C6H12N2S4Sn (C2/c) by DFT (LDA) (remark: doubtful: it relaxed to a cell whose proportions differ from the given one's by over 8%) -> mean atomic volume 10.8 Å³ per atom
LiCr2O4 (Fd-3m) by r2SCAN+U -> bulk modulus 123 GPa
gibbsite (ATH) by DFT-HSE06 -> calculated E_g (direct) 7.32 eV, calculated E_g (with SOC) 7.32 eV
Ga3CuP2Se2 (P-4m2) by HSE06 + spin-orbit coupling -> undoped electrical conductivity over relaxation time at 900 K 0.00048 ×10¹⁸ per Ω m s
Y4Ni3MnO12 (P-1) by r2SCAN+U -> electron band mass 0.98 m0
Cu7CaO12 (Im-3) by DFT-r2SCAN -> Bader volume averaged over Ca sites 10.7 Å^3, Bader volume averaged over Cu sites 7.7 Å^3, Bader volume averaged over O sites 10.2 Å^3
Nb3In/Si(110) interface by DFT-r2SCAN -> interface energy per unit area -0.03 J/m²
Heusler GaTiNi2 by r2SCAN+D3 -> length of lattice vector a 5.800 Å [experimental value: a = 5.88 Å (diffraction)]
ZrPbTl2S4 (C2/c), negative charge carriers (e⁻) by HSE06 + spin-orbit coupling -> highest power factor normalised by the relaxation time at room temperature with a Seebeck coefficient of magnitude no less than 100 microvolts per K 2.5 ×10¹⁰ W/(m K² s), highest power factor normalised by the relaxation time at 600 K with a Seebeck coefficient of magnitude no less than 100 microvolts per K 7.2 ×10¹⁰ W/(m K² s)
In0.3125Ga0.6875As0.75P0.25/In0.4375Al0.5625P heterojunction, strained to GaAs0.9375P0.0625 (001) by HSE06 + spin-orbit coupling -> band offset CBM(In0.4375Al0.5625P) − CBM(In0.3125Ga0.6875As0.75P0.25) 0.222 eV, band offset VBM(In0.3125Ga0.6875As0.75P0.25) − VBM(In0.4375Al0.5625P) 0.795 eV, calculated band gap of In0.3125Ga0.6875As0.75P0.25 1.17 eV, calculated band gap of In0.4375Al0.5625P 2.18 eV
Sn2In5Ca4 (P2/m) by DFT-r2SCAN -> Ca-3d N(E_F) per eV per Ca atom 0.41, In-5s N(E_F) per eV per In atom 0.066, In-5p N(E_F) per eV per In atom 0.48, Sn-5s N(E_F) per eV per Sn atom 0.049, Sn-5p N(E_F) per eV per Sn atom 0.37
alpha-Al2O3 (R-3c), Ge on Al's site next to Ti on Al's site by DFT-HSE06 (remark: some electrons of Ge_Al(-3) may be the host's own) -> E_bind (energy cost of separating the pair) for (Ge_Al-Ti_Al)^4- formed from Ge_Al^3- + Ti_Al^- -0.44 eV
HgCs2SeBr6 (I4/mmm) by DFT-HSE06 -> calculated band gap 1.86 eV
MnZnLa2O6 (R-3) by DFT-HSE06 -> maximum absolute local magnetic moment on Mn (atomic-sphere integration) 2.62 μ_B
Al2Zn3Te6 (R3), negative charge carriers (e⁻) by HSE06 + spin-orbit coupling -> Seebeck coefficient at room temperature and a carrier concentration of 1e+18 cm⁻³ -636 μV/K, Seebeck coefficient at room temperature and a carrier concentration of 1e+19 cm⁻³ -438 μV/K, Seebeck coefficient at room temperature and a carrier concentration of 1e+20 cm⁻³ -247 μV/K, Seebeck coefficient at room temperature and a carrier concentration of 1e+21 cm⁻³ -74 μV/K
C6H4BrCu2N5 (Cc) by r2SCAN+rVV10 -> 1s-projected electron count per H site in the occupied bands 0.6, occupied H 1s band centre relative to the VBM -7.16 eV, 4p-projected electron count per Br site in the occupied bands 5.6, occupied Br 4p band centre relative to the VBM -3.02 eV